composition & method & volume of the unit cell \\
\hline
RbUO3 (Pm-3m, 5 atoms per cell, powder, diffraction) & experiment & 80.74 Å³, or 16.15 Å³ per atom \\
K2AgAs3Se6 (P21/c, 48 atoms per cell, diffraction) & experiment & 1339 Å³, or 27.89 Å³ per atom \\
K2Cu3As4O12 (C2/m, Z = 2, diffraction) & experiment & 587.4 Å³, or 13.99 Å³ per atom \\
PrBi (NaCl type (B1), Fm-3m, Z = 4) & experiment & 268.3 Å³, or 33.54 Å³ per atom \\
Al4SiC4 (P63mc, 18 atoms per cell, 298 K, diffraction) & experiment & 201.6 Å³, or 11.20 Å³ per atom \\
CdI2 (CdI2 type, P-3m1, 3 atoms per cell) & experiment & 104.5 Å³, or 34.83 Å³ per atom \\
La3AgSnSe7 (P63, 24 atoms per cell, single crystal, single-crystal X-ray diffraction) & experiment & 631.4 Å³, or 26.31 Å³ per atom \\
Bi2Te3 (rhombohedral tetradymite, R-3m, hexagonal axes, Z = 3, hexagonal setting, powder X-ray diffraction) & experiment & 508.2 Å³, or 33.88 Å³ per atom \\